Calculated properties

Formula; Space group; System; Method; Result; experiment
GaSc4Te2Se; P2/m; -; DFT-r2SCAN; heat of formation -1.29 eV/atom; -
CuAlCr4Te8; F-43m; -; r²SCAN+rVV10; "electron DOS effective mass 1.5 mₑ; effective density of states for electrons at T = 300 K 4.7e+19 cm^-3; splitting between the lowest CB and the next like-spin CB 0.07 eV; hole eff. mass 0.71 mₑ; density of states effective mass of holes 1.2 mₑ; effective DOS Nv (T = 300 K) 3.5e+19 cm^-3"; -
Ir3Ca2O8; R-3m; -; DFT-r2SCAN; heat of formation -1.62 eV/atom; -
Nb2CAs MAX phase; -; -; rev-vdW-DF2; "c33 348 GPa; c44 171 GPa; c66 112 GPa"; -
IrCaNaH6; F-43m; -; DFT-r2SCAN; "electron Fröhlich coupling constant 2.14; polaronic binding energy of a conduction electron 88 meV; polaron effective mass m*p (electron) 0.79 mₑ; mean longitudinal optical phonon energy 40 meV"; -
NaGe; P21/c; -; r²SCAN+SOC; r2SCAN+SOC band gap 1.14 eV; -
AuNiBa5; C2/c; -; DFT-r2SCAN; "worst-axis resistivity scaling figure of merit ρ0 × λ 83.8 ×10⁻¹⁶ Ω m²; current spin polarisation P -6 %"; -
Pt2CuAl; Cmmm; -; optPBE-vdW; average volume per atom 14.3 Å3/atom; -
AlPdSm; Pnma; -; DFT-r2SCAN; "shear modulus of elasticity 31.6 GPa; Young's modulus E 85.5 GPa; Poisson's coefficient ν 0.35; calculated density 7.65 g/cm3; hydrostatic bulk modulus 97.5 GPa; universal anisotropic index 0.60"; -
GaZn2Pt4Ti; P4/mmm; -; DFT-r2SCAN; "absorption cross section per particle volume (C_abs/V) for a small sphere immersed in water, 400 to 700 nm 12 μm²/μm³; absorption cross section per particle volume (C_abs/V) for a small sphere immersed in water, 700 to 1350 nm 5.8 μm²/μm³"; -
Ga4HgAs4Se; R3m; electron transport; HSE06+SOC; "Seebeck coefficient α for a doping density of 1e+18/cm³ at 900 K -294 uV/K; Seebeck coefficient α for a doping density of 1e+19/cm³ at 900 K -133 uV/K"; -
chalcopyrite AlAgSe2; I-42d; -; DFT-HSE06; calculated direct band gap 2.34 eV; band gap 2.55 eV